DFT results

S1 Se1 W1 (space group P-6m2), N dopant on a S site (NS), in the growth regime where the defect forms most readily / r²SCAN+rVV10 with HSE06 band edges (remark: further charges may be stable) / formation energy with Fermi level in mid gap 1.16 eV
Zr3MoN4 (space group Pmm2) / PET-OMat-S (machine-learned potential) / lowest optical phonon at the zone centre (negative if imaginary) 142.6 cm⁻¹
Sr2AlH7 (strontium aluminum hydride) (space group C2/c) / DFT (r2SCAN) / field gradient Vzz (Al) 0.83 ×10²¹ V/m² / field gradient's asymmetry (Al) 0.51 / quadrupole coupling size (Al) 2.94 MHz / highest NQR line (Al) 0.844 MHz
TaPdS2 (space group P-6m2) / hybrid DFT (HSE06) / density of states within about 0.2 eV of the Fermi level 0.388 states/eV per atom / mean Fermi velocity 4.519 10⁵ m/s
amorphous Ge38Se62 / r²SCAN+rVV10 (remark: a learned potential made the glass; this method failed its lab check; its conductivities tend to be low) / Allen-Feldman thermal conductivity (600 K) 0.179 W/(m K)
Br1 Cs1 F6 (space group R-3m) / DFT (r2SCAN) (remark: doubtful: two programs disagree under PBEsol) / lowest optical phonon at the zone centre (negative if imaginary) 41.34 cm⁻¹
Ge1 Sr4 Te5 (space group I4) / r²SCAN+rVV10 and r²SCAN / elastic constant (C16) -12.6 GPa
Al2 In3 P4 Sb1 (space group R3m) / DFT (r2SCAN) / lowest optical phonon at the zone centre (negative if imaginary) 32.48 cm⁻¹
Pm-3m SrZrO3(100) covered by Pnnm FeAs2(101) / r²SCAN+rVV10 / work of separation 1.15 J/m² / shortest distance across 1.93 Å / interface dipole 1.84 eV
Sr2Nb2O7 (strontium niobium oxide) (space group C2/m), (110) surface, slab thickness = 16.9 Å / SevenNet-0 (machine-learned potential) / surface energy 0.5 J/m²
alpha-B (space group R-3m), pressurized to 7.5 GPa / PET-OMAD-S (machine-learned potential) / volume 7 Å³ per atom; vs experiment: B (R-3m) at ambient pressure: volume 7.32 Å³/atom (diffraction)
Ge2 La1 Pd1 Si1 (space group I4mm), under biaxial strain of +1% in the (100) plane / DFT-PBEsol / lowest optical phonon at the zone centre (negative if imaginary) 93.79 cm⁻¹